Simulation summary

cupric chromate (space group No. 15) by hybrid DFT (HSE06) → calculated electronic band gap 2.8 eV
KTlF3 (space group P-1) by hybrid DFT (HSE06) → calculated electronic band gap 3.8 eV
SnSb (space group Pmna), 4 + 4 superlattice by rSCAN → calculated electronic band gap 0.0 eV; vs measured: SnSb (alloy, R-3m): band gap 0 eV (metallic, no gap)
IrPTe (space group No. 31) by optB88-vdW (remark: doubtful: the gap is so narrow that the bands may be crossed or inverted) → calculated electronic band gap 0.0 eV
Ca3Cu3Ga (space group C2/m) by DFT (r2SCAN) → calculated electronic band gap 0.0 eV
MgGaF5 (space group C2/c), -1.2% biaxial strain in the (100) plane by evGW0@r2SCAN → calculated electronic band gap 10.7 eV
B6NP5 (space group Pmm2) by DD-RSH-CAM → calculated electronic band gap 1.7 eV
NaAcMo2O8 (space group No. 82) by hybrid DFT (HSE06) → calculated electronic band gap 5.2 eV
GaAl3BN5 (space group No. 160) by DFT (r2SCAN) → calculated electronic band gap 3.0 eV
rock-salt yttrium monosulphide by DFT (r2SCAN) → calculated electronic band gap 0.0 eV; vs measured: band gap 0 eV (a metal, no gap)
Mn3Pt (space group No. 115) by BEEF-vdW → calculated electronic band gap 0.0 eV; vs measured: Mn3Pt (cubic L1_2, Pm-3m): band gap 0 eV (metallic, no gap)
Y4N3F (space group No. 65) by DFT (r2SCAN) → calculated electronic band gap 0.0 eV